Simulation summary

Calculations on AuAlO₂ [P6₃/mmc] (temperature: 300) with Boltzmann equation in PET-MAD, on a structure that the potential relaxed and DFT didn't yield a direction-averaged lattice thermal conductivity at 300 K from the phonon BTE with a machine-learning interatomic potential of 43.01 W/(m·K), a κph at 300 K along the most thermally conductive direction, from the BTE using a machine learning potential (MLP) of 43.58 W/(m·K), a smallest eigenvalue of κ_lat (ML potential, phonon BTE, T = 300 K) of 41.88 W/(m·K), a highest-to-lowest directional ratio of lattice thermal conductivity κl at 300 K obtained by solving the BTE with a machine learning potential (MLP) of 1.04, a mean phonon thermal conductivity κph at 300 K for isotopically pure material (Boltzmann transport, machine-learned force field) of 43.05 W/(m·K) and an avg. phonon linewidth/frequency (300 K, BTE, ML potential) of 0.76 %. With Boltzmann equation in PET-MAD, on a structure that the potential relaxed and DFT didn't, we obtain for rutile GeO2 [P42/mnm] (temperature: 300, grain: 20) a direction-averaged lattice thermal conductivity at 300 K from the phonon BTE with a machine-learning interatomic potential of 44.53 W/(m·K), a κph at 300 K along the most thermally conductive direction, from the BTE using a machine learning potential (MLP) of 58.71 W/(m·K), a smallest eigenvalue of κ_lat (ML potential, phonon BTE, T = 300 K) of 37.44 W/(m·K), a highest-to-lowest directional ratio of lattice thermal conductivity κl at 300 K obtained by solving the BTE with a machine learning potential (MLP) of 1.57, a mean phonon thermal conductivity κph at 300 K for isotopically pure material (Boltzmann transport, machine-learned force field) of 47.00 W/(m·K) and an avg. phonon linewidth/frequency (300 K, BTE, ML potential) of 0.86 %. Experimentally, GeO2 (P42/mnm) has a thermal conductivity of 52.9 W/(m K) (film, 1100 nm, along c, 300 K, time-domain thermoreflectance). Calculations on KLiSc2Si4O12 [C2/m] (temperature: 300) with Boltzmann equation in PET-MAD, on a structure that the potential relaxed and DFT didn't yield a direction-averaged lattice thermal conductivity at 300 K from the phonon BTE with a machine-learning interatomic potential of 8.26 W/(m·K), a κph at 300 K along the most thermally conductive direction, from the BTE using a machine learning potential (MLP) of 11.93 W/(m·K), a mean phonon thermal conductivity κph at 300 K for isotopically pure material (Boltzmann transport, machine-learned force field) of 8.32 W/(m·K) and a relative coherence contribution to the lattice thermal conductivity at 300 K (BTE, machine-learned potential) of 6.94 %. Calculations on YPaO₄ [I4₁/amd] (temperature: 300) with Boltzmann equation in PET-MAD, on a structure that the potential relaxed and DFT didn't yield a direction-averaged lattice thermal conductivity at 300 K from the phonon BTE with a machine-learning interatomic potential of 5.60 W/(m·K), a κph at 300 K along the most thermally conductive direction, from the BTE using a machine learning potential (MLP) of 5.66 W/(m·K), a smallest eigenvalue of κ_lat (ML potential, phonon BTE, T = 300 K) of 5.48 W/(m·K), a highest-to-lowest directional ratio of lattice thermal conductivity κl at 300 K obtained by solving the BTE with a machine learning potential (MLP) of 1.03, a mean phonon thermal conductivity κph at 300 K for isotopically pure material (Boltzmann transport, machine-learned force field) of 5.60 W/(m·K) and an avg. phonon linewidth/frequency (300 K, BTE, ML potential) of 4.28 %. Calculations on Li2MgSiS4 [I-42m] (temperature: 300) with Boltzmann equation in PET-MAD, on a structure that the potential relaxed and DFT didn't yield a direction-averaged lattice thermal conductivity at 300 K from the phonon BTE with a machine-learning interatomic potential of 14.35 W/(m·K), a κph at 300 K along the most thermally conductive direction, from the BTE using a machine learning potential (MLP) of 16.38 W/(m·K), a smallest eigenvalue of κ_lat (ML potential, phonon BTE, T = 300 K) of 10.29 W/(m·K), a highest-to-lowest directional ratio of lattice thermal conductivity κl at 300 K obtained by solving the BTE with a machine learning potential (MLP) of 1.59, a mean phonon thermal conductivity κph at 300 K for isotopically pure material (Boltzmann transport, machine-learned force field) of 14.68 W/(m·K) and an avg. phonon linewidth/frequency (300 K, BTE, ML potential) of 0.81 %. With Boltzmann equation in PET-MAD, on a structure that the potential relaxed and DFT didn't, we obtain for ZnMoO4 [P-1] (temperature: 300) a direction-averaged lattice thermal conductivity at 300 K from the phonon BTE with a machine-learning interatomic potential of 1.06 W/(m·K), a κph at 300 K along the most thermally conductive direction, from the BTE using a machine learning potential (MLP) of 1.23 W/(m·K), a smallest eigenvalue of κ_lat (ML potential, phonon BTE, T = 300 K) of 0.86 W/(m·K), a highest-to-lowest directional ratio of lattice thermal conductivity κl at 300 K obtained by solving the BTE with a machine learning potential (MLP) of 1.43, a mean phonon thermal conductivity κph at 300 K for isotopically pure material (Boltzmann transport, machine-learned force field) of 1.06 W/(m·K) and an avg. phonon linewidth/frequency (300 K, BTE, ML potential) of 6.87 %. Calculations on CsHf₆BI₁₄ [Cmce] (temperature: 300) with Boltzmann equation in PET-MAD, on a structure that the potential relaxed and DFT didn't yield a direction-averaged lattice thermal conductivity at 300 K from the phonon BTE with a machine-learning interatomic potential of 0.49 W/(m·K), a κph at 300 K along the most thermally conductive direction, from the BTE using a machine learning potential (MLP) of 0.59 W/(m·K), a smallest eigenvalue of κ_lat (ML potential, phonon BTE, T = 300 K) of 0.32 W/(m·K), a highest-to-lowest directional ratio of lattice thermal conductivity κl at 300 K obtained by solving the BTE with a machine learning potential (MLP) of 1.86, a mean phonon thermal conductivity κph at 300 K for isotopically pure material (Boltzmann transport, machine-learned force field) of 0.49 W/(m·K) and an avg. phonon linewidth/frequency (300 K, BTE, ML potential) of 1.64 %.